Calculated properties

alpha-GeTe (space group R3m), -2.4% biaxial strain in the (0001) plane / DFT-PBEsol / single-crystal elastic constant C44: 49.10 GPa / elastic strain energy: 10.09 meV per atom / half-trace of the in-plane stress tensor (compression negative): -2.630 GPa / Poisson's ratio (Hill): 0.200 / longitudinal sound velocity v_l (polycrystalline): 3.763 km s⁻¹ / transverse acoustic velocity v_T in polycrystalline form: 2.305 km s⁻¹ [measured: unstrained GeTe (R3m): longitudinal speed of sound = 3.3 km/s (polycrystal, resonant ultrasound spectroscopy), transverse speed of sound = 1.74 km/s (polycrystal, 300 K, resonant ultrasound); unstrained GeTe (rhombohedral, R3m): Poisson's ratio = 0.25 (ceramic, 300 K, derived from ultrasonic sound velocities)]
WSi (space group No. 187) / PET-OMAD-S (machine-learned potential) / single-crystal elastic constant C44: 194.5 GPa / Poisson's ratio (Hill): 0.312 / longitudinal sound velocity v_l (polycrystalline): 5.382 km s⁻¹ / transverse acoustic velocity v_T in polycrystalline form: 2.816 km s⁻¹ / Debye temperature from elastic constants: 384.0 K